a-Ti20.5Si6.8La4.8Hf2O65.9 was studied in r2SCAN with HSE06's shift (remark: a learned potential made the glass), where its calculated Tauc gap energy ET equals 4.242 eV and its index of refraction at 633 nm equals 2.144.
Within DFT-r2SCAN, InPdRhY (#216) is found to have a ΔHf of -0.80 eV per atom.
Within r2SCAN+U, Cr3(PO4)2 (P21/c) is found to have a crystallographic density Dx of 3.75 g cm⁻³ and a signed distance to the hull of all other phases (positive above) of 41 meV atom⁻¹.
a Mo0.25W0.75S2/HfSSe heterobilayer was studied in r2SCAN+rVV10, where its E_bind equals 15.9 meV/Å^2, its separation between the two sheets equals 3.40 Å and its dipole-induced potential step at the interface equals -0.0281 eV.
Within r2SCAN+U, CoO2 (#60) is found to have an αs (opaque sample) of 64 %, a visible light transmittance of a 10 nm film of 54 %, a hyperbolic spectral bandwidth Δ(ħω) of 0.00 eV and a mean ε2 over 800–2500 nm (interband only, no Drude term) of 13.
the strontium stannate/Ba0.5Ca0.5Sn0.25Ti0.75O3 interface, pseudomorphic on KTaO3(001) was studied in a dielectric-dependent hybrid + SOC, where its hole barrier from SrSnO3 into Ba0.5Ca0.5Sn0.25Ti0.75O3 equals -0.574 eV, its calculated band gap Eg of SrSnO3 equals 4.530 eV and its calculated band gap Eg of Ba0.5Ca0.5Sn0.25Ti0.75O3 equals 3.659 eV.
A freestanding sheet of Pt4S3Se5 (#8) (1 layer) was studied in r2SCAN+D3(BJ)-ATM, where its cleaving energy equals 0.31 J/m².
(VO)2(SeO3)3 (P21/c) was studied in DFT-HSE06, where its calculated lowest direct bandgap equals 3.35 eV and its calculated E_gap with SO coupling equals 3.33 eV.
cubic Ca2Ge was studied in DFT-r2SCAN, where its ΔHf equals -0.72 eV per atom.
Within DFT-HSE06, Sn2GeSi (#25) (-2.25% uniaxial strain along [010]) is found to have a calculated band gap of 0.00 eV.
A neutral O-site vacancy (V_O) (next to 6 Mg) in ZnMg2O3 (#164) (24-atom cell) was studied in DFT-r2SCAN, where its average outward breathing displacement of the defect's nearest neighbours equals 0.014 Å and its largest displacement of a host atom equals 0.014 Å.
SrPdCu2Ga4 (R-3m) was studied in DFT-r2SCAN, where its Sr 4d partial density of states at the Fermi level per eV per Sr atom equals 0.36, its Pd 4d partial density of states at the Fermi level per eV per Pd atom equals 0.24, its Cu 3d partial density of states at the Fermi level per eV per Cu atom equals 0.096, its Ga 4s partial density of states at the Fermi level per eV per Ga atom equals 0.044 and its Ga 4p partial density of states at the Fermi level per eV per Ga atom equals 0.35.
AlCuPt2 (#123) was studied in DFT (LDA), where its D(E) averaged from about 0.2 eV below to about 0.2 eV above EF equals 0.184 states/eV per atom and its mean Fermi velocity ⟨vF⟩ equals 5.876 10⁵ m/s.
SnCrF5 (#71) was studied in r2SCAN+U, where its splitting between the top valence band and the next same-spin band equals 0.72 eV.
As measured, unstrained CrSi2 (P6222) has a band gap of 0.35 eV. Within DFT-PBEsol, CrSi2 (#70) (+2% biaxial strain in the (001) plane) (remark: doubtful: the gap is so narrow that the bands may be crossed or inverted) is found to have a calculated band gap of 0.07 eV.
Within DFT-HSE06, InAgRbBr6 (#5) is found to have a calculated lowest direct bandgap of 1.25 eV.
Within DFT-PBEsol, InAl3N4 (Pmm2) is found to have a minimum optical phonon frequency ω_min at the Γ point (imaginary modes negative) of 138.3 cm-1, an average κL at 300 K of 78.72 W/m·K and an orientation-averaged phonon thermal conductivity at 300 K for isotopically pure material of 79.03 W/m·K.
C18H16O2 (P21/c) was studied in r2SCAN+rVV10 shifted to the HSE06 gap, where its refractive index n (λ → ∞) equals 1.78, its high-frequency dielectric constant equals 3.18, its index of refraction at 589 nm equals 1.83, its long-wavelength birefringence equals 0.197, its birefringence at 589 nm equals 0.217 and its Abbe value equals 25.
Holes in Pb3Li8 (#166) was studied in HSE06 + SOC, where its thermoelectric power at 600 K and a carrier density of 1e+18 cm⁻³ equals 3 uV/K, its thermoelectric power at 600 K and a carrier density of 1e+19 cm⁻³ equals 3 uV/K and its thermoelectric power at 600 K and a carrier density of 1e+20 cm⁻³ equals 3 uV/K.
Al6Cu (#139) (-0.75% biaxial strain in the (001) plane) was studied in OFR2, where its calculated band gap equals 0.00 eV.
A random mixed crystal of Y1.25Sc3.75Ge3 (#193) was studied in DFT-r2SCAN, where its mean atomic volume equals 21.4 Å3/atom.
Within r2SCAN+rVV10, BiBa3LiTe2 (#64) is found to have a crystallographic density Dx of 5.41 g cm⁻³, a signed distance to the hull of all other phases (positive above) of 53 meV atom⁻¹ and a cohesion energy of 3.85 eV per atom.
Within HSE06 + SOC, holes in CuC4ONH7Cl (C2/m) (remark: The holes are so heavy that they may hop rather than move in bands, which the calculation assumes) is found to have a maximum S²σ/τ at 300 K of 11 ×10¹⁰ W/(m K² s), a maximum S²σ/τ at 600 K of 11 ×10¹⁰ W/(m K² s) and a maximum S²σ/τ at 900 K of 9.8 ×10¹⁰ W/(m K² s).
NaZrSe2 (R-3m) was studied in r2SCAN, from the optical spectrum, where its plasma frequency of the conduction electrons equals 3.67 eV.